DFT results

Compound, Symmetry, Case, Method, Remark, Calculated band gap [eV], experiment
rhombohedral Rh2Se3, "R-3c, rhombohedral", -, r²SCAN, -, 0.00, -
triclinic C3ILi, "P-1, triclinic", -, HSE, -, 0.00, -
MoSe4W, -, "2D sheet, +2.25% in-plane uniaxial strain perpendicular to the shortest lattice vector", GFN1-xTB (tight binding), -, 1.52, -
tetragonal C2HfTi, "P4/mmm, tetragonal", -, r²SCAN, -, 0.00, -
orthorhombic Be3F4O, "Ima2, orthorhombic", -, HSE, -, 10.42, -
Rb3Ba2BiI4, R-3m, -, r²SCAN, -, 1.53, -
monoclinic Ge2O7SrZr, "C2, monoclinic", -, HSE, -, 5.81, -
orthorhombic Hf2MoSi8W, "Cmm2, orthorhombic", with the lattice vectors of Ta2WMoSi8, r²SCAN, -, 0.00, -
tetragonal B2CaO4, "I-4, tetragonal", -, r²SCAN, -, 7.54, -
beta-GaS, P63/mmc, -, PBEsol+D3(BJ), -, 1.27, band gap 2.5 eV
trigonal AlN3ScY, "P3m1, trigonal", "under biaxial strain of -3% in the (0001) plane, other dimensions fixed", DFT-LDA, doubtful: the gap is so narrow that the bands may be crossed or inverted, 0.07, -
zincblende BrCu, -, under an applied pressure of 1.5 GPa, B3LYP, -, 1.92, "BrCu (zinc blende, F-43m) at ambient pressure: band gap 3.05 eV (298 K)"
rhombohedral N3SmThZn, "R3m, rhombohedral", -, r²SCAN, 4f levels left out, 2.24, -
cubic Ag3AsO4, "P-43n, cubic", -, r²SCAN, -, 0.09, band gap 1.6 eV (powder)
tetragonal Be2SSe, "P-4m2, tetragonal", 2:2 superlattice, WC, -, 3.24, -
elpasolite F6LuNaRb2, -, -, HSE, -, 8.65, -
BaPb2P2, P-3m1, -, GGA-PBEsol, -, 0.00, -
monoclinic Bi3I2Ru, "C2/m, monoclinic", -, r2SCAN+rVV10, -, 0.00, -
monoclinic P2S6Zn2, "C2/m, monoclinic", -, HSE, -, 3.14, band gap 3.5 eV
monoclinic N6Sc5Y, "P2/m, monoclinic", -, HSE, -, 0.85, -
orthorhombic B3FO4, "Pna2_1, orthorhombic", -, DD-r2SCANH, -, 13.05, -
LiNbO3, P-3, -, HSE, -, 5.53, LiNbO3 (R3c): optical gap 3.91 eV (UV absorption edge at an absorption coefficient of 20 cm-1)
hexagonal BLa3O9W, "P6_3, hexagonal", -, HSE, -, 4.86, -
monoclinic Ge4SSeTe2, "Pm, monoclinic", -, HSE06@PBE, -, 0.93, -